With DFT (r2SCAN), we obtain for Sr4Al2TaNbO12 [I4/mmm] (remark: doubtful) a reciprocal of the direction-averaged inverse hole effective mass of 1.369 mₑ.

Calculations on KNa2GaO3 [Pnma] with DFT (r2SCAN) yield a cell volume per atom of 14.4 A^3/atom.

Calculations on Br2Ge7Se6 [R3m] with r²SCAN+rVV10 yield a D_calc of 4.78 g/cm3 and an atomization energy per atom of 3.33 eV atom⁻¹.

Calculations on ordered CdS0.5Se0.5 [P-4m2] ([001] axis strained uniaxially by +1%) with PET-MAD-S 1.6 (machine-learned potential) yield a cell volume per atom of 27.1 A^3/atom.

Calculations on a sheet of rhombohedral graphite (C) [R-3m] (2 layers) with r²SCAN+rVV10 yield a cleavage energy of 0.40 J/m2.

With HSE06+D3, we obtain for CuAu-ordered copper aluminum disulfide a cell volume per atom of 17.9 A^3/atom. Measurements on CuAlS2 (I-42d) find a volume of 18.38 Å³/atom (diffraction).

Calculations on NbC (niobium carbide) [P-6m2] (constrained to the NbN lattice) with SevenNet-l3i5 (machine-learned potential) yield a lowest optical-branch frequency at the BZ center (negative for an imaginary mode) of 493.6 cm^-1.

With r²SCAN+rVV10, we obtain for Gd2Sb4Zn [P-4m2] a magnetic moment of 0.00 μ_B/atom.